Reported measurements

In the laboratory, ThGeO4 (scheelite, I41/a, Z = 4) shows a cell volume of 305 Å³.

In the laboratory, Ba2InSbTe5 (Pnma, Z = 4, 153 K, diffraction) shows a cell volume of 1270 Å³.

According to lab measurements, Cu2CoGeS4 (stannite, I-42m, 16 atoms per cell, 300 K) has a cell volume of 294 Å³.

In the laboratory, MoP3O9 (Cc, Z = 12, diffraction) shows a cell volume of 2010 Å³.

In the laboratory, Cs2PuCl6 (K2GeF6 type, P-3m1, Z = 1, powder) shows a cell volume of 288 Å³.

According to lab measurements, Nb6Co16Si7 (Th6Mn23 type (G phase), Fm-3m, Z = 4) has a cell volume of 1420 Å³.

According to lab measurements, EuTl3 (Pm-3m, Z = 1, diffraction) has a cell volume of 105 Å³.

According to lab measurements, BaAg2S2 (P-3m1, 5 atoms per cell, diffraction) has a cell volume of 120 Å³.